Calculated properties

Ti2Nb [Pmmn] by DFT-r2SCAN -> E_above_hull 83 meV per atom, crystal binding energy relative to isolated atoms 5.18 eV/atom, electronic density of states at the Fermi level N(EF) 0.92 per eV per atom, bare Sommerfeld coefficient 6.48 mJ/(mol K²), calculated density 5.94 g/cm^3
hafnium titanium nitride (Hf₂Ti₃N₄) [P-3m1] by DFT-r2SCAN -> E_above_hull 65 meV per atom, crystal binding energy relative to isolated atoms 6.84 eV/atom, electronic density of states at the Fermi level N(EF) 0.37 per eV per atom, bare Sommerfeld coefficient 7.92 mJ/(mol K²), calculated density 8.96 g/cm^3, ΔHf (incl. SOC) -1.731 eV/atom
intermetallic Cr₄RhIr₇ [P-1] by DFT-r2SCAN -> E_above_hull 79 meV per atom, crystal binding energy relative to isolated atoms 5.93 eV/atom, electronic density of states at the Fermi level N(EF) 0.77 per eV per atom, bare Sommerfeld coefficient 21.8 mJ/(mol K²), calculated density 16.66 g/cm^3, ΔHf (incl. SOC) -0.164 eV/atom
CeRh₂B₂C [I4/mmm] by DFT-r2SCAN -> E_above_hull 0.0 meV per atom, crystal binding energy relative to isolated atoms 6.50 eV/atom, electronic density of states at the Fermi level N(EF) 0.33 per eV per atom, bare Sommerfeld coefficient 4.74 mJ/(mol K²), calculated density 8.39 g/cm^3 [measured: Sommerfeld coefficient = 75 mJ/(mol K²) (from the heat capacity)]
La₄GeBi [P2₁/m] by DFT-r2SCAN -> E_above_hull 93 meV per atom, crystal binding energy relative to isolated atoms 4.41 eV/atom, electronic density of states at the Fermi level N(EF) 0.73 per eV per atom, bare Sommerfeld coefficient 10.32 mJ/(mol K²), calculated density 7.19 g/cm^3, ΔHf (incl. SOC) -0.746 eV/atom
CoIn₂TeO₈ [Cmmm] by r²SCAN+U -> E_above_hull 147 meV per atom, electronic density of states at the Fermi level N(EF) 0.20 per eV per atom, bare Sommerfeld coefficient 5.6 mJ/(mol K²), calculated density 6.43 g/cm^3, ΔHf (incl. SOC) -1.360 eV/atom
scandium hafnium carbide (Sc₅HfC₄) [C2/m] by DFT-r2SCAN -> E_above_hull 20 meV per atom, crystal binding energy relative to isolated atoms 6.38 eV/atom, electronic density of states at the Fermi level N(EF) 0.19 per eV per atom, bare Sommerfeld coefficient 4.5 mJ/(mol K²), calculated density 4.82 g/cm^3, ΔHf (incl. SOC) -0.682 eV/atom
La₄AuAsSe₂ [P2/m] by r²SCAN+rVV10 -> E_above_hull 71 meV per atom, crystal binding energy relative to isolated atoms 5.42 eV/atom, electronic density of states at the Fermi level N(EF) 0.69 per eV per atom, bare Sommerfeld coefficient 13.04 mJ/(mol K²), calculated density 7.06 g/cm^3, ΔHf (incl. SOC) -1.785 eV/atom
intermetallic Ti₂Cu₂Ga [P4/mbm] by DFT-r2SCAN -> E_above_hull 93 meV per atom, crystal binding energy relative to isolated atoms 4.21 eV/atom, electronic density of states at the Fermi level N(EF) 0.44 per eV per atom, bare Sommerfeld coefficient 5.20 mJ/(mol K²), calculated density 6.72 g/cm^3
intermetallic Mg₇ZnIn₁₂ [P-1] by DFT-r2SCAN -> E_above_hull 60 meV per atom, crystal binding energy relative to isolated atoms 2.16 eV/atom, electronic density of states at the Fermi level N(EF) 0.41 per eV per atom, bare Sommerfeld coefficient 19.2 mJ/(mol K²), calculated density 5.47 g/cm^3
thallium plutonium oxide (Tl₅Pu₃O₁₂) [P-62m] by DFT-r2SCAN -> E_above_hull 115 meV per atom, crystal binding energy relative to isolated atoms 4.63 eV/atom, electronic density of states at the Fermi level N(EF) 0.22 per eV per atom, bare Sommerfeld coefficient 10.4 mJ/(mol K²), calculated density 8.80 g/cm^3, ΔHf (incl. SOC) -1.941 eV/atom
intermetallic LaAgAuSn [F-43m] by DFT-r2SCAN -> E_above_hull 140 meV per atom, crystal binding energy relative to isolated atoms 3.95 eV/atom, electronic density of states at the Fermi level N(EF) 0.41 per eV per atom, bare Sommerfeld coefficient 3.88 mJ/(mol K²), calculated density 9.94 g/cm^3, ΔHf (incl. SOC) -0.576 eV/atom